{"compound": "Tm₃InN", "space_group": "Pm3̄m", "method": "r2SCAN", "volume [Å3/atom]": 20.8, "expt.": "volume = 20.87 Å³/atom (diffraction)"}
{"compound": "Ba3BiN", "space_group": "P63/mmc", "system": "N 1s core level", "method": "HSE06", "core-level binding energy referenced to the VBM [eV]": 393.75}
{"compound": "MgCrSF₅", "space_group": "P1̄", "method": "r²SCAN+U and HSE06", "frequency of the most intense IR-active phonon [cm^-1]": 518, "highest infrared intensity among the vibrational modes [km/mol]": 453, "summed IR intensity ΣI_IR [km/mol]": 2757, "frequency of the highest polar LO mode [cm^-1]": 650}
{"compound": "LiLa₂SbO₆", "space_group": "P2₁/c", "method": "r²SCAN shifted to the HSE06 gap", "zero-frequency electronic refractive index": 1.98, "high-frequency dielectric constant": 3.90, "RI at 589 nm": 2.01, "Δn(λ → ∞)": 0.026, "birefringence at 589 nm": 0.027, "constringence": 45}
{"compound": "Tl₂Mn₂SbSe₆", "space_group": "C2/m", "method": "r²SCAN+rVV10", "thallium 6s density of states at the Fermi energy per eV per thallium atom": 0.065, "thallium 6p density of states at the Fermi energy per eV per thallium atom": 0.13, "manganese 3d density of states at the Fermi energy per eV per manganese atom": 0.42, "antimony 5s density of states at the Fermi energy per eV per antimony atom": 0.10, "antimony 5p density of states at the Fermi energy per eV per antimony atom": 0.054, "selenium 4p density of states at the Fermi energy per eV per selenium atom": 0.43}
{"compound": "MnTe", "space_group": "Fm3̄m", "method": "PBEsol", "remark": "not the ground state", "mass density [g/cm³]": 6.940, "mean NN distance [Å]": 2.795, "unit-cell parameter a [Å]": 5.590, "mean bond length at the Mn site for 6-fold coordination [Å]": 2.795, "expt.": "MnTe (α, NiAs type, P63/mmc): density = 6.08 g/cm³ (293 K, X-ray unit cell volume)"}
{"compound": "film of yttrium scandate (100) on single-layer tungsten disulfide", "method": "r²SCAN+rVV10", "remark": "this method missed its lab check", "film's static dielectric constant along the surface normal": 20.2}
{"compound": "Cd₂B₂O₅", "space_group": "P1̄", "system": "electrons in the conduction band", "method": "HSE06+SOC", "thermopower S with 1e+18 carriers/cm³ at 300 K [μV K⁻¹]": -389, "thermopower S with 1e+19 carriers/cm³ at 300 K [μV K⁻¹]": -200, "thermopower S with 1e+20 carriers/cm³ at 300 K [μV K⁻¹]": -62}
{"compound": "Pb₃In₂Cl₈", "space_group": "C2/m", "method": "r²SCAN+rVV10", "convex hull distance ΔE_hull [meV per atom]": 100, "atomisation energy per atom [eV per atom]": 3.15, "mass density [g/cm³]": 4.25, "heat of formation with spin-orbit effects included [eV per atom]": -1.150}
{"compound": "Au₈Sn₂Si", "space_group": "C2/m", "method": "r2SCAN", "real part of the dielectric function at 633 nm": -19, "ε2 at 633 nm": 18}
{"compound": "ordered W₀.₅Mo₀.₅S₁.₂₅Te₀.₇₅", "space_group": "P3m1", "system": "uniaxially strained by -1.6% along [112̄0]", "method": "PET-OMat-S+D3(BJ) (machine-learned potential)", "strain energy [meV per atom]": 2.793, "uniaxial stress σ (positive in tension) [GPa]": -2.820}
{"compound": "wurtzite-derived ZnSiN₂", "method": "r2SCAN", "maximum Pockels coefficient r_max [pm/V]": 0.26, "largest EO figure of merit n³r [pm/V]": 2.60, "maximum electro-optic figure of merit n³r/ε (ε along the field) [pm/V]": 0.28}
{"compound": "ε-NbN", "method": "r2SCAN", "net magnetic moment μ [μ_B/atom]": 0.00}
{"compound": "CoCu₃", "space_group": "I4/mmm", "method": "MACE-MPA-0 (machine-learned potential)", "formation enthalpy [eV per atom]": 0.17}
{"compound": "Au₂HgGeS₂Se₂", "space_group": "C2", "method": "LDA", "directionally averaged hole effective mass (harmonic mean) [m₀]": 0.562}
{"compound": "MgPt2Zn", "space_group": "P4/mmm", "method": "r2SCAN", "platinum 5d density of states at the Fermi energy per eV per platinum atom": 0.15, "zinc 3d density of states at the Fermi energy per eV per zinc atom": 0.008}